DFT results

Q: What does r2SCAN give for ordered Mg0.75Zn0.25Pd in I4/mmm, no. 139?
A: The ρa(300 K) is 5.0 micro-ohm cm and the resistivity ρc at T = 300 K is 2.8 micro-ohm cm.

Task: estimate the r2SCAN result for Y3Co3Si7 in Amm2.
Answer: ρa(300 K) 61 micro-ohm cm, electrical resistivity along the b axis at 300 K 53 micro-ohm cm and resistivity ρc at T = 300 K 220 micro-ohm cm

Q: What does r2SCAN give for TiTa5Ir2 in P-4m2, no. 115?
A: The ρa(300 K) is 25 micro-ohm cm and the resistivity ρc at T = 300 K is 22 micro-ohm cm.

Measurements on PdTe2 (P-3m1) find a resistivity of 24 μΩ cm (hexagonal layered P-3m1, single crystal, in the basal plane, 300 K, four-probe electrical resistivity) and a resistivity of 23 μΩ cm (single crystal, 295 K, electrical transport).
Q: What does r2SCAN give for 1T-PdTe2?
A: The ρa(300 K) is 22 micro-ohm cm and the resistivity ρc at T = 300 K is 26 micro-ohm cm.

Q: What does r2SCAN give for shandite-type Rh3Pb2Se2?
A: The ρa(300 K) is 79 micro-ohm cm and the resistivity ρc at T = 300 K is 110 micro-ohm cm.

Q: What does r2SCAN give for Nb2Te in P4/nmm, no. 129?
A: The ρa(300 K) is 130 micro-ohm cm and the resistivity ρc at T = 300 K is 540 micro-ohm cm.

Q: What does PBEsol+SOC give for SrPtSi3 in I4mm, no. 107?
A: The ρa(300 K) is 20 micro-ohm cm and the resistivity ρc at T = 300 K is 28 micro-ohm cm.

Q: What does PBEsol+SOC give for TaPt3 in Pmmn, no. 59?
A: The ρa(300 K) is 33 micro-ohm cm, the electrical resistivity along the b axis at 300 K is 38 micro-ohm cm and the resistivity ρc at T = 300 K is 96 micro-ohm cm.